Computed values

* CoRh2Pt (I-4m2): HSE06 (remark: doubtful: the run may have ended in a false, metastable or unconverged electronic or spin state) lowest optical phonon at the zone centre (negative if imaginary) -282.3 cm⁻¹
* triclinic double perovskite strontium magnesium molybdenum oxide: PET-OMAD-S (machine-learned potential) lowest optical phonon at the zone centre (negative if imaginary) 34.22 cm⁻¹
* tetragonal LaFe<sub>2</sub>Ge<sub>2</sub> (I4/mmm), -0.8% uniaxial strain along [100]: MACE-MPA-0 (machine-learned potential) lowest optical phonon at the zone centre (negative if imaginary) 84.83 cm⁻¹
* tetragonal KNaMgTe<sub>2</sub> (I-4m2): PET-OMat-S (machine-learned potential) lowest optical phonon at the zone centre (negative if imaginary) 32.47 cm⁻¹
* scheelite-type PbWO4 (I41/a): HSE06 lowest optical phonon at the zone centre (negative if imaginary) 47.67 cm⁻¹
* orthorhombic Ti<sub>4</sub>Bi<sub>2</sub>Sb<sub>5</sub>As (Amm2), -1.2% biaxial strain in the (010) plane: PBEsol lowest optical phonon at the zone centre (negative if imaginary) 64.55 cm⁻¹
* 15R-carborundum, +0.8% uniaxial strain along [11-20]: SevenNet-l3i5 (machine-learned potential) lowest optical phonon at the zone centre (negative if imaginary) 141.0 cm⁻¹
* As4Se3 (R-3m), at 4.5 GPa: MACE-MPA-0+D3(BJ) (machine-learned potential) lowest optical phonon at the zone centre (negative if imaginary) 62.27 cm⁻¹
* NaBiF4 (I41/amd): HSE06 lowest optical phonon at the zone centre (negative if imaginary) -43.74 cm⁻¹
* BiTeS (C2/m), +3.6% uniaxial strain along [010], other dimensions held: PBEsol lowest optical phonon at the zone centre (negative if imaginary) 27.18 cm⁻¹
* orthorhombic BaSr<sub>3</sub>Co<sub>2</sub>Pd<sub>2</sub>N<sub>2</sub> (Fmmm), -0.5% biaxial strain in the (010) plane: r2SCAN lowest optical phonon at the zone centre (negative if imaginary) -32.12 cm⁻¹
* tetragonal InTiPt<sub>6</sub> (P4/mmm): HSE06 lowest optical phonon at the zone centre (negative if imaginary) 79.67 cm⁻¹
* tetragonal NbV<sub>2</sub>Au<sub>3</sub> (P4/mmm): MACE-MPA-0 (machine-learned potential) lowest optical phonon at the zone centre (negative if imaginary) 58.33 cm⁻¹
* rhombohedral La<sub>2</sub>Ge<sub>2</sub>Se (R-3m), +1.5% shear strain between [0001] and [11-20]: r2SCAN lowest optical phonon at the zone centre (negative if imaginary) 86.01 cm⁻¹
* BaAg2Si2 (I4/mmm), +2% biaxial strain in the (110) plane, other dimensions held: PBEsol lowest optical phonon at the zone centre (negative if imaginary) 65.37 cm⁻¹
* Ga5AlSb6 (P31m): PET-OMat-S+D3(BJ) (machine-learned potential) lowest optical phonon at the zone centre (negative if imaginary) 37.27 cm⁻¹, mean lattice thermal conductivity at 300 K 18.24 W/(m K), lattice thermal conductivity across the c axis at 300 K 17.31 W/(m K), lattice thermal conductivity along the c axis at 300 K 20.10 W/(m K), mean lattice thermal conductivity at 300 K with a single isotope of each element 18.54 W/(m K)
* magnesite (magnesium carbonate) (R-3c), +0.75% biaxial strain in the (0001) plane: PBEsol lowest optical phonon at the zone centre (negative if imaginary) 212.4 cm⁻¹, mean lattice thermal conductivity at 300 K 15.12 W/(m K), lattice thermal conductivity across the c axis at 300 K 15.33 W/(m K), lattice thermal conductivity along the c axis at 300 K 14.70 W/(m K), mean lattice thermal conductivity at 300 K with a single isotope of each element 15.48 W/(m K) [measured: MgCO3 (R-3c): thermal conductivity 7.95 W/(m K) (polycrystal, 99% dense, 308 K, measured on a machined disk); unstrained MgCO3 (magnesite, R-3c): thermal conductivity 5.83 W/(m K) (polycrystal, 298 K), thermal conductivity 5.82 W/(m K) (298 K, natural)]
* HfPtSi (F-43m), at 7.5 GPa: r2SCAN lowest optical phonon at the zone centre (negative if imaginary) 197.4 cm⁻¹, mean lattice thermal conductivity at 300 K 31.66 W/(m K), mean lattice thermal conductivity at 300 K with a single isotope of each element 32.95 W/(m K)
* tetragonal AgCuHgSnS<sub>4</sub> (I-4), +1.5% biaxial strain in the (100) plane, other dimensions held: MACE-MPA-0 (machine-learned potential) lowest optical phonon at the zone centre (negative if imaginary) 37.25 cm⁻¹
* LiPd5As (P4/mmm): PET-OMat-S (machine-learned potential) lowest optical phonon at the zone centre (negative if imaginary) 77.49 cm⁻¹
* monoclinic TaAu<sub>5</sub> (C2/m), +3% biaxial strain in the (001) plane, other dimensions held: PBEsol lowest optical phonon at the zone centre (negative if imaginary) 32.34 cm⁻¹
* tetragonal RuPt (P4/mmm): PET-OMat-S (machine-learned potential) lowest optical phonon at the zone centre (negative if imaginary) 149.7 cm⁻¹
* CuAl4GaO8 (R3m): SevenNet-0 (machine-learned potential) lowest optical phonon at the zone centre (negative if imaginary) 121.5 cm⁻¹
* hexagonal Mg<sub>6</sub>AgGa<sub>2</sub> (P-62m): PBEsol lowest optical phonon at the zone centre (negative if imaginary) 57.30 cm⁻¹